Calculated properties

When BeHf (space group Cmcm) is calculated with DFT (r2SCAN), the shear modulus of elasticity is 76.2 GPa, the E is 189 GPa, the Poisson's ratio (μ) is 0.24, the crystallographic density Dx is 10 g/cm^3, the modulus of hydrostatic compression is 122 GPa and the universal anisotropy index (5G_V/GR + KV/KR − 6) is 0.55. When Ca3Mg2O12V3 (space group I4_1/acd) is calculated with r²SCAN+U, the shear modulus of elasticity is 62.0 GPa, the E is 158 GPa, the Poisson's ratio (μ) is 0.27, the crystallographic density Dx is 3.56 g/cm^3, the modulus of hydrostatic compression is 117 GPa and the universal anisotropy index (5G_V/GR + KV/KR − 6) is 0.11. We ran DFT (r2SCAN) on Ag5Ca (space group F-43m) and found that its shear modulus of elasticity is 23.9 GPa, its E is 64.9 GPa, its Poisson's ratio (μ) is 0.36, its crystallographic density Dx is 8.05 g/cm^3, its modulus of hydrostatic compression is 76.8 GPa and its universal anisotropy index (5G_V/GR + KV/KR − 6) is 0.24. When AlNScZr2 (space group P4/mmm) is calculated with DFT (r2SCAN), the shear modulus of elasticity is 53.6 GPa, the E is 142 GPa, the Poisson's ratio (μ) is 0.33, the crystallographic density Dx is 5.13 g/cm^3, the modulus of hydrostatic compression is 140 GPa and the universal anisotropy index (5G_V/GR + KV/KR − 6) is 1.3. We ran DFT (r2SCAN) on CaCd4Sr (space group P6/mmm) and found that its shear modulus of elasticity is 18 GPa and its E is 45 GPa. When Tl5AlO4 (space group P21/c) is calculated with DFT (r2SCAN), the shear modulus of elasticity is 7 GPa and the E is 18 GPa. We ran r²SCAN+rVV10 on AgIn5S8 (space group F-43m) and found that its shear modulus of elasticity is 22 GPa and its E is 60 GPa. When Al2Ga2Ge4Se3Te (space group P2/m) is calculated with r²SCAN+rVV10, the shear modulus of elasticity is 22 GPa and the E is 55 GPa. We ran DFT (r2SCAN) on Ti15VO24 (space group P1) and found that its shear modulus of elasticity is 96 GPa and its E is 254 GPa. We ran DFT (r2SCAN) on tetragonal BW and found that its shear modulus of elasticity is 221 GPa, its E is 550 GPa, its Poisson's ratio (μ) is 0.25, its crystallographic density Dx is 15.6 g/cm^3, its modulus of hydrostatic compression is 362 GPa and its universal anisotropy index (5G_V/GR + KV/KR − 6) is 0.14. Experimentally, it has a density of 15.2 g/cm³ (298 K) and a bulk modulus of 381 GPa (powder, radial X-ray diffraction in a diamond anvil cell to 36 GPa). Experimentally, BW (β, orthorhombic Bf CrB-type, Cmcm) has a Young's modulus of 608 GPa. When AlIn2MnS6 (space group C2/c) is calculated with DFT (r2SCAN), the shear modulus of elasticity is 27.7 GPa, the E is 73.4 GPa, the Poisson's ratio (μ) is 0.32, the crystallographic density Dx is 3.94 g/cm^3, the modulus of hydrostatic compression is 69.1 GPa and the universal anisotropy index (5G_V/GR + KV/KR − 6) is 1.4. We ran r²SCAN+U on O3TiZr2 (space group P-62m) and found that its shear modulus of elasticity is 127 GPa and its E is 319 GPa. When AsInO4 (space group I4_1/a) is calculated with DFT (r2SCAN), the shear modulus of elasticity is 57.7 GPa, the E is 155 GPa, the Poisson's ratio (μ) is 0.34, the crystallographic density Dx is 6.45 g/cm^3, the modulus of hydrostatic compression is 152 GPa and the universal anisotropy index (5G_V/GR + KV/KR − 6) is 0.71. When KAl(SeO4)2 (space group P-3) is calculated with DFT (r2SCAN), the shear modulus of elasticity is 25.9 GPa, the E is 59.4 GPa, the Poisson's ratio (μ) is 0.15, the crystallographic density Dx is 3.44 g/cm^3, the modulus of hydrostatic compression is 22.9 GPa and the universal anisotropy index (5G_V/GR + KV/KR − 6) is 2.2. When MgHg3S4 (space group P-43m) is calculated with r²SCAN+rVV10, the shear modulus of elasticity is 14 GPa and the E is 40 GPa. We ran DFT (r2SCAN) on YScRu (space group P-62m) and found that its shear modulus of elasticity is 30.8 GPa, its E is 83.5 GPa, its Poisson's ratio (μ) is 0.35, its crystallographic density Dx is 6.06 g/cm^3, its modulus of hydrostatic compression is 95.3 GPa and its universal anisotropy index (5G_V/GR + KV/KR − 6) is 0.28.